First-principles data

Within MACE-MPA-0 (machine-learned potential), OTi in F-43m (remark: doubtful: the cell is unstable against strain in DFT) is found to have a bulk modulus B of 206 GPa.
Within PBE0, the complex formed by Si on the Hf site and Si on the Hf site (Si_Hf–Si_Hf) in monoclinic HfO₂ in P2₁/c (remark: some electrons of Si_Hf–Si_Hf(-4) may be the host's own; Si_Hf–Si_Hf(-4) may not be converged; some electrons of Si_Hf(-2) may be the host's own) is found to have a complex binding energy (energy released on pairing) for (Si_Hf-Si_Hf) (q = -4) formed from Si_Hf (q = -2) + Si_Hf (q = -2) of -0.36 eV.
P63/mmc Re(0001) on R-3 CaMgC2O6(10-11) was studied in r²SCAN+rVV10 with HSE06 band edges (remark: this method failed a lab check: a barrier's change between two metals on one substrate), where its electron Schottky barrier equals 2.83 eV and its hole Schottky barrier equals 4.37 eV.
PbCl2-type BaBrCl was studied in r²SCAN+rVV10, where its m_e* equals 0.63 mₑ.
Within r²SCAN+SOC, holes in BaMg₂Sb₂ in P-3m1 (remark: The undoped crystal's own electrons and holes change the coefficient by 10 μV/K or more up to 10¹⁸ per cm³ at 900 K, and the second set's often at heavier doping and lower temperature too. Those values hang on the gap, and on giving electrons and holes the same relaxation time. r2SCAN usually makes a gap too narrow. HSE06 gives these bands a gap of 1.14 eV) is found to have a highest power factor normalised by the relaxation time at 900 K with a Seebeck coefficient of magnitude no less than 100 microvolts per K of 32 ×10¹⁰ W/(m K² s).
Within r²SCAN+rVV10, R-3m KTbS2(10-11) on I-42d CuGaS2(110) is found to have an interfacial work of separation of 0.386 J/m², a shortest interatomic distance across the interface of 2.28 Å and an interface dipole (ID) of -1.38 eV.
Within r²SCAN+U, BaEr₂NiO₅ in Immm is found to have a maximum sphere-projected spin moment m_s without 4f moments of 1.60 μ_B.
AgHfNaTe₃ in P2₁/m was studied in r²SCAN+rVV10, where its V/N equals 27.8 A^3/atom.
Within DFT (r2SCAN), MoO₆W in Amm2 (remark: signs depend on the cell's orientation) is found to have a r33^ion of -1.80 pm/V, a r51^ion of 1.14 pm/V, a r23^ion of -0.99 pm/V, a r42^ion of -0.95 pm/V and a r13^ion of -0.36 pm/V.
Na6MnCl8 in Fm-3m was studied in r²SCAN+U, where its mean atoms-in-molecules (AIM) charge on Na equals 0.88 e, its mean atoms-in-molecules (AIM) charge on Mn equals 1.45 e and its mean atoms-in-molecules (AIM) charge on Cl equals -0.84 e.
Within HSE06+D3, HgS₂Zn in P-4m2 is found to have a formation energy from the elements of -0.59 eV per atom.
Within r²SCAN+U, Ra2ScPuO6 in Fm-3m is found to have an energy above the convex hull of 0.0 meV atom⁻¹ and a volumetric mass density of 8.86 g/cm³.
Electrons in BaTi6O13 in P-1 was studied in HSE06+SOC (remark: The electrons are so heavy that they may hop rather than move in bands, which the calculation assumes), where its (S²σ/τ)_max at room temperature equals 8.5 ×10¹⁰ W/(m K² s).
Within hybrid DFT (HSE06), Be on Ga's site next to Zn on Ga's site in β-Ga2O3 in C2/m (remark: the host may rearrange around Be_Ga–Zn_Ga(+1)) is found to have a trap level E_t − E_v (+/0) of 0.54 eV and a trap depth E_c − E_t (+/0) of 3.64 eV.
Within DFT (r2SCAN), PY₅ in C2/m is found to have a V/N of 31.2 A^3/atom.
As₄HfPd₄Zr₂ in Pm was studied in DFT (r2SCAN), where its Hf-site V_zz equals -7.56 ×10²¹ V/m², its (V_xx − V_yy)/V_zz at the Hf site equals 0.02, its abs(C_Q) for Hf equals 616 MHz and its highest Hf NQR frequency equals 132 MHz.
Within r²SCAN+U, Sr2LaMoO6 in C2/m is found to have a bulk modulus B of 129 GPa.
Within DFT (r2SCAN), FeTa₃ in Pm-3n is found to have a fractional change in magnetic moment per fractional change in volume of 2.13 and a bulk modulus B of 193 GPa.
Within DFT (r2SCAN), LaPd₅ on a Cd₂SeTe(001) substrate is found to have an interfacial energy of -0.23 J/m².
MnPTa in Pnma was studied in DFT (r2SCAN), where its square root of the a-axis mean-square displacement of Ta at 298 K equals 0.056 Å, its √⟨u_b²⟩ of Ta at 298 K equals 0.061 Å, its rms vibrational amplitude of tantalum in the c direction at 298 K equals 0.056 Å, its square root of the a-axis mean-square displacement of Mn at 298 K equals 0.058 Å, its √⟨u_b²⟩ of Mn at 298 K equals 0.065 Å and its rms vibrational amplitude of manganese in the c direction at 298 K equals 0.057 Å.
Within DFT (LDA), Br₄Cl₂Rb₂Zr in C2/m (uniaxially strained by +1% along [010]) is found to have a calculated lowest direct bandgap of 2.788 eV.
Fe₂MgO₈P₂ in C2/c was studied in r²SCAN+U, where its energy above the convex hull equals 42 meV atom⁻¹ and its volumetric mass density equals 3.62 g/cm³.
K₄MnNp₃S₈ in R-3m was studied in r²SCAN+rVV10, where its N(E_F) including spin-orbit coupling equals 0.18 per eV per atom.
Within DFT-PBEsol, Ag2Al2Se2TeS in P1 (at 6 GPa) is found to have a calculated electronic band gap of 1.39 eV.
MoSe₂Te₂W in P3m1 was studied in r²SCAN+rVV10, where its elastic stiffness constant C11 equals 164 GPa, its elastic stiffness constant C12 equals 35.2 GPa, its elastic stiffness constant C13 equals 11.4 GPa, its elastic stiffness constant C33 equals 47.1 GPa, its elastic stiffness constant C44 equals 17.1 GPa and its elastic stiffness constant C14 equals 0.0 GPa.
As measured, AlN (F-43m) has a highest zone-centre phonon of 646 cm⁻¹ (film, infrared spectroscopic ellipsometry). Within DFT (r2SCAN), wurtzite AlN in P6₃mc (biaxial ε_∥ = -3.6%, (10-10) plane) (remark: without LO-TO splitting) is found to have a maximum zone-center phonon frequency (no LO-TO splitting) of 786 1/cm.
Within r²SCAN+rVV10, As₂LaTh in R-3m is found to have a formation energy from the elements of -1.75 eV per atom.
GaGeLaRh₂ in I4mm was studied in hybrid DFT (HSE06), where its softest optical mode frequency at q = 0 (negative if unstable) equals 112.4 1/cm.
Within r²SCAN+rVV10 shifted to the HSE06 gap, C₄H₁₄Br₄N₂Sn in P2₁/c is found to have a direct absorption onset at α = 1 μm⁻¹ of 3.97 eV, a calculated absorption onset energy minus bandgap of 0.21 eV, a direct absorption onset at α = 10 μm⁻¹ of 4.35 eV, an absorption coefficient at 589 nm from direct transitions of 0.00 per μm and a theoretical maximum power conversion efficiency of a 0.5 μm thick solar cell from direct absorption of 0.1 %.
Within DFT (r2SCAN), HfNbCr in Imma is found to have a V/N of 17.9 A^3/atom.
As₆GaIn₄Sc in Pmm2 was studied in v2-sregTM, where its m_e* equals 0.08 mₑ.
HfInPd₂ in P4/mmm (uniaxially strained by -0.75% along [100]) was studied in LDA (VWN), where its average DOS within approximately ±0.2 eV of the Fermi level equals 0.517 states/eV per atom and its average electron speed at the Fermi level equals 4.113 10⁵ m/s.